CaZnGa (C2/m)
functional: r2SCAN
unscreened plasma energy of free electrons: 4.26 eV
least unscreened plasma energy over polarisations: 3.53 eV
lowest plasmon: 12.77 eV
plasmonic quality −ε1/ε2 at 633 nm: 0.02
sunlight absorbed by an opaque piece: 42 %
daylight through a 10 nm film: 19 %

CeTh3C4 (P4/mmm), (110) surface plane
functional: r2SCAN+rVV10
work function: 2.92 eV

Sc3Ni6Zn2 (Im-3m)
functional: r2SCAN
colour CIELAB (L*): 84
colour CIELAB (a*): 5
colour CIELAB (b*): 0.00
colour CIELAB (C*): 5

CsNa2F3 (Immm)
functional: r2SCAN
formation energy: -2.89 eV/atom

Y3Sc (P63/mmc)
functional: r2SCAN
interband ε2 (0.5 eV): 24
interband ε2 (0.75 eV): 30
interband ε2 (1 eV): 29
interband ε2 (1.25 eV): 24
interband ε2 (1.5 eV): 20
interband ε2 (2 eV): 20

CaEuZn2Ge2 (P-3m1)
functional: HSE06
calculated band gap: 0.00 eV

Ru2Rh2Pt (P-3m1)
functional: r2SCAN
interband ε2 (0.5 eV): 192
interband ε2 (0.75 eV): 133
interband ε2 (1 eV): 75
interband ε2 (1.25 eV): 55
interband ε2 (1.5 eV): 54
interband ε2 (2 eV): 42

fluorite-type ScH2
functional: phonons alone in r2SCAN, at 300 K
mean free path of electrons at 300 K in r2SCAN: 8.7 nm

CaPd2Zn2 (I4/mmm)
functional: r2SCAN
field gradient Vzz (Ca): 2.55 ×10²¹ V/m²
field gradient's asymmetry (Ca): 0.00
quadrupole coupling size (Ca): 2.52 MHz
highest NQR line (Ca): 0.539 MHz
field gradient Vzz (Pd): -5.52 ×10²¹ V/m²
field gradient's asymmetry (Pd): 0.00

Ag2BiV3S6 (P-62m)
functional: r2SCAN
states at the Fermi level: 0.40 per eV per atom

NbFe5 (F-43m)
functional: r2SCAN
colour CIELAB (L*): 82
colour CIELAB (a*): 0.00
colour CIELAB (b*): 9
colour CIELAB (C*): 9

BaZnBiH (P3m1)
functional: r2SCAN
formation energy: -0.71 eV/atom

Pd2AgGa2 (P4/mbm)
functional: r2SCAN
field gradient Vzz (Pd): -4.61 ×10²¹ V/m²
field gradient's asymmetry (Pd): 0.12
quadrupole coupling size (Pd): 73.6 MHz
highest NQR line (Pd): 22.0 MHz
field gradient Vzz (Ag): 1.43 ×10²¹ V/m²
field gradient's asymmetry (Ag): 0.00

Ta4NbW (C2/m), -0.8% biaxial strain in the (010) plane
functional: PBEsol
lowest optical phonon at the zone centre (negative if imaginary): 111.0 cm⁻¹

wurtzite-derived Mg2SbN3 (Cmc21)
functional: HSE06+D3
volume: 13.0 Å³/atom

PoO2 (P63/mmc)
functional: r2SCAN
volume: 30.5 Å³/atom
observed: PoO2 (Fm-3m): volume 15.33 Å³/atom (diffraction)

La2TiPd4Sb3 (P-4m2)
functional: r2SCAN
calculated band gap with spin-orbit coupling: 0.00 eV

SrMg3Ag2 (P6/mmm)
functional: r2SCAN
reflectance (450 nm): 76 %
reflectance (550 nm): 79 %
reflectance (633 nm): 78 %
reflectance (650 nm): 79 %

NiCoP4O12 (C2/c), at 600 K
functional: r2SCAN+U
lattice thermal conductivity: 1.2 W/(m K)
isotopically pure lattice thermal conductivity: 1.2 W/(m K)
lattice thermal conductivity in 100 nm grains: 1.2 W/(m K)
lattice thermal diffusivity: 0.41 mm²/s
isochoric heat capacity: 2.99 MJ/(m³ K)
heat capacity weighted anharmonic linewidth percent of frequency: 6.4

HfNb2 (P-6m2)
functional: rev-vdW-DF2
lowest optical phonon at the zone centre (negative if imaginary): -95.22 cm⁻¹

MoP on GaAs(001)
functional: r2SCAN
interface energy: 1.53 J/m²

amorphous (HfO2)0.824(Ga2O3)0.176
functional: r2SCAN+rVV10
remark: a learned potential made the glass
mean Born charge (Ga): 3.11 e
mean Born charge (Hf): 4.93 e
mean Born charge (O): -2.37 e

LaLuO3(111) with a TaAs2(100) overlayer
functional: r2SCAN+rVV10
remark: this method failed a lab check: work of separation
work of separation: 1.60 J/m²

CdZn2Te3 (Cc), Zn-site Li, site 4a at 0.0 0.25 0.5, in the growth that favours it most
functional: r2SCAN+rVV10 with HSE06 band edges
formation energy with Fermi level at valence band top (charge 0): 0.90 eV
formation energy with Fermi level at valence band top (charge -1): 0.95 eV

Ca4Mg3 (R-3), (11-20) surface plane
functional: r2SCAN
surface energy: 0.63 J/m2

Cd3SnS3Te (R3m)
functional: WC
remark: doubtful: it includes the strain energy of another functional's geometry
formation energy: -0.44 eV/atom

ZrPS (Immm)
functional: HSE06
calculated band gap: 0.00 eV

Cu2MgSiSe2S2 (Fmm2)
functional: r2SCAN
remark: signs depend on the cell's orientation
Pockels coefficient (r51): 0.96 pm/V
Pockels coefficient (r42): -0.81 pm/V
Pockels coefficient (r33): -0.52 pm/V
Pockels coefficient (r23): -0.47 pm/V
Pockels coefficient (r13): 0.47 pm/V

CaAgIn (I4/mmm)
functional: PBEsol
lowest optical phonon at the zone centre (negative if imaginary): 53.37 cm⁻¹
resistivity from phonons at 300 K (in the basal plane): 11.18 μΩ cm
resistivity from phonons at 300 K (along c): 83.94 μΩ cm
electron-phonon coupling constant λ: 0.333
electrons' mean free path at 300 K: 13.36 nm

Ba2Ag2SbP (P-6m2), conduction electrons
functional: r2SCAN with spin–orbit coupling
remark: The undoped crystal's own electrons and holes change the coefficient by 10 μV/K or more up to 10¹⁸ per cm³ at 300 K, up to 10²⁰ at 600 K and up to 10²⁰ at 900 K, and the second set's often at heavier doping and lower temperature too. Those values, of which some even have their sign reversed, hang on the gap, and on giving electrons and holes the same relaxation time. r2SCAN usually makes a gap too narrow. HSE06 gives these bands a gap of 0.38 eV
highest power factor over relaxation time (with a coefficient of at least 100 microvolt per K, 300 K): 16 ×10¹⁰ W/(m K² s)

single-layer h-BN in contact with Pb(110)
functional: r2SCAN+rVV10
unrelaxed work of separation: 0.251 J/m²
spacing: 3.507 Å
work function of the contact: 3.775 eV
change of vacuum level on adding the sheet: -0.345 eV

TaNbP2 (Pmm2)
functional: PET-OMat-S (machine-learned potential)
lowest optical phonon at the zone centre (negative if imaginary): 78.78 cm⁻¹